Calculated properties

| Formula | Symmetry | Case | Method | Remark | Result | observed |
|---|---|---|---|---|---|---|
| rutile titanium dioxide | P42/mnm, No. 136 | diffusion of interstitial tantalum, q=+5 | HSE06 hybrid DFT | r2SCAN's barrier changed by -0.34 eV from the smaller supercell to the larger, so it may not be converged in the cell's size; In r2SCAN another form that isn't compact lies up to 0.2 eV below the one that the barrier counts from | migration barrier (within the (0 0 1) plane) 1.30 eV | - |
| L12 TaRh3 | Pm-3m | - | vdW-DF-cx | - | volume 14 Å³ per atom | volume 14.38 Å³/atom (diffraction) |
| B2 ruthenium aluminide | Pm-3m, No. 221 | biaxial ε∥ = -0.75%, (110) plane | vdW-DF3-opt2 | - | density of states within about 0.2 eV of the Fermi level 0.785 states/eV per atom; mean Fermi velocity 5.598 10⁵ m/s; energy relative to the unstrained cell 1.949 meV/atom; mean in-plane stress, positive in tension -3.182 GPa | - |
| Sc2SiS | Cmcm, No. 63 | - | r2SCAN meta-GGA | - | shear modulus 70.8 GPa; Young's modulus 173 GPa; Poisson ratio 0.22; density 3.48 g/cm³; hydrostatic bulk modulus 104 GPa; universal anisotropy index 0.56 | - |
| protactinium diphosphide | P4/nmm, No. 129 | - | r2SCAN meta-GGA | - | elastic constant (C11) 226 GPa; elastic constant (C12) 88.5 GPa; elastic constant (C13) 86.6 GPa; elastic constant (C33) 192 GPa; elastic constant (C44) 62.6 GPa; elastic constant (C66) 87.1 GPa | - |
| tellurium trioxide | C2/m, No. 12 | temperature: 600 K | r2SCAN+rVV10 | - | frequency below which heat is carried in 100 nm grains (50%) 91 cm-1; frequency below which heat is carried in 100 nm grains (90%) 279 cm-1 | - |
| TiPtAl | P63/mmc, No. 194 | - | r2SCAN meta-GGA | - | volume 15 Å³ per atom | - |
| Y6AlGaCN | F-43m, No. 216 | - | MS-B86bl | - | formation energy -0.8 eV per atom | - |
| NaAlF4(010)/Fe2O3(01-12) junction | - | - | r2SCAN+rVV10 with HSE06 band edges | - | valence offset (film less substrate) -3.65 eV; conduction offset (film less substrate) 2.20 eV | - |
| Cs3MnBr5 | I4/mcm, No. 140 | - | r2SCAN+U+rVV10 | - | elastic constant (C11) 21.2 GPa; elastic constant (C12) 7.7 GPa; elastic constant (C13) 11.7 GPa; elastic constant (C33) 22.4 GPa; elastic constant (C44) 11.6 GPa; elastic constant (C66) 8.7 GPa | - |
| La3Pt3Bi4 | I-43d | - | r2SCAN+rVV10 | - | rms displacement along one axis at 0 K (La) 0.038 Å; rms displacement along one axis at 0 K (Pt) 0.037 Å; rms displacement along one axis at 0 K (Bi) 0.034 Å | - |
| CaMgPtIn | Cmc21, No. 36 | - | r2SCAN meta-GGA | - | field gradient Vzz (Ca) 3.17 ×10²¹ V/m²; field gradient's asymmetry (Ca) 0.87; quadrupole coupling size (Ca) 3.13 MHz; highest NQR line (Ca) 0.615 MHz; field gradient Vzz (Mg) 1.00 ×10²¹ V/m²; field gradient's asymmetry (Mg) 0.67 | - |
| HgZnS2 | Pmn21, No. 31 | - | r2SCAN meta-GGA | - | powder d 16.4 pm/V; largest d with pump and harmonic polarised alike 34.7 pm/V; Miller ratio 0.080 pm/V | - |
| Sr2Pt3ZnAl4 | P-4m2 | - | r2SCAN meta-GGA | - | volume 20 Å³ per atom | - |
| C2/c Cu6Sn5(001) on F-43m AlP(100) | - | - | r2SCAN+rVV10 with HSE06 band edges | this method failed a lab check: a barrier's change between two metals on one substrate | electron barrier 0.94 eV; hole barrier 1.32 eV | - |
| wurtzite-stannite Cu2MgSiS4 | - | silicon monovacancy | r2SCAN with HSE06 band edges | - | unpaired electrons (charge +2) 0.00; unpaired electrons (charge +1) 1; unpaired electrons (charge 0) 0.00; unpaired electrons (charge -1) 3; unpaired electrons (charge -2) 2; unpaired electrons (charge -3) 1 | - |
| CuGaGe2O6 | R3, No. 146 | lattice parameters set to CuGaSn2O6 values | HSEsol+SOC | doubtful | theoretical band gap 0.2 eV | - |
| chromium dinitride | P-6m2, No. 187 | temperature: 300 K | r2SCAN meta-GGA | - | lattice thermal conductivity (a) 180 W/(m K); lattice thermal conductivity (b) 180 W/(m K); lattice thermal conductivity (c) 240 W/(m K) | - |
| Ta3V8Al | R3m, No. 160 | - | r2SCAN meta-GGA | - | reflectance (450 nm) 59 %; reflectance (550 nm) 59 %; reflectance (633 nm) 59 %; reflectance (650 nm) 59 % | - |
| Cs5AuO2S | P4/mmm, No. 123 | - | B1WC | - | theoretical smallest direct gap 2.573 eV; median energy of the optical transitions 8.205 eV | - |
| Ca8CuAg2 | Cm, No. 8 | - | r2SCAN meta-GGA | - | resistivity times mean free path along worst axis 30.6 ×10⁻¹⁶ Ω m² | - |
| ferroelectric potassium dihydrogen phosphate | - | - | r2SCAN meta-GGA | - | electron density of states mass 0.52 m_e; effective density of conduction states at 300 K 9.4e+18 per cm³; distance to the next conduction band 2.45 eV; hole mass 16 m_e; hole density of states mass 21 m_e; effective density of valence states at 300 K 2.3e+21 per cm³ | - |
| Sc7Pt2Se2 | Imm2, No. 44 | - | r2SCAN meta-GGA | - | mean Bader charge (Sc) 1.38 e; mean Bader charge (Pt) -3.17 e; mean Bader charge (Se) -1.67 e | - |
| Mn2O(PO4) | C2/c, No. 15 | - | HSE06 hybrid DFT | - | theoretical least direct gap 2.10 eV | - |